Formula & Symmetry & Case & Functional & Computed Eg (direct) [eV] & experimental value \\
\hline
rock-salt ZnO & Fm3̄m & at p = 12 GPa & GGA-PBEsol & 2.709 & ZnO (adamantine, P63mc) at ambient pressure: band gap = 3.3 eV (300 K) \\
cubic BaTiO₃ & - & - & r²SCANh & 2.966 & band gap = 3.41 eV (thermal gap from high-temperature equilibrium conductivity (above 600 C), conductivity minimum vs PO2) \\
NaTaN₂ & R3̄m & (112̄0) face, film 4.7 angstroms in thickness & GGA-PBEsol & 0.438 & - \\
Li₂CN₂ & I4/mmm & shear strain of +3.6% between the [100] and [001] directions & WC & 3.849 & - \\
MgO & - & shear strain of +3% between the [110] and [001] directions & GW (G0W0 from PBE) & 7.036 & unstrained MgO (cubic, Fm-3m): band gap = 7.5 eV \\
rutile-type CaBr₂ & - & - & PW91 & 4.351 & - \\
vacancy-ordered double perovskite Cs2SnCl6 & Fm-3m & - & GLLB-SC & 5.080 & optical gap = 4.39 eV (powder, UV-vis absorption edge) \\
zinc-blende CdS & F-43m & at 2 GPa & WC & 1.046 & CdS (sphalerite, F-43m) at ambient pressure: band gap = 2.42 eV (298 K) \\